Simulation summary

Compound	Symmetry	System	Theory	Calculated smallest direct gap [eV]	measured
Ga2AlN3	I-4m2	-0.75% (110) biaxial strain	HSE06	3.788	Ga2AlN3 (alloy, P63mc): band gap 4.09 eV (film, photoluminescence peak)
GaAl4As4Sb	I-4m2	(1 0 0)-oriented surface, d_slab = 8.2 Å	HSE06	1.873	-
MgZn3O4	R3m	-	HSEsol	2.710	Mg0.25Zn0.75O (alloy, wurtzite, P63mc): band gap 3.8 eV (film, 300 K, optical absorption)
Sn3GeO8	Pmmm	+1% (010) biaxial strain	HSE06@PBE	2.413	-
Cs3RbPd2Te4	C2	at a pressure of 1 GPa	HSE06	1.564	-
Ga2BPAs2	Imm2	+2% (001) biaxial strain	r²SCAN+D3(BJ)	0.892	-
C4H9Cl2F3O3PTeSb	P21/c	-	r²SCAN+D3(BJ)-ATM	2.835	-
rhombohedral barium titanium oxide	R3m	-	Hartree-Fock	13.00	BaTiO3 (tetragonal, P4mm): smallest direct gap 3.13 eV (single crystal, 298 K, from k^2 extrapolation, optical absorption edge)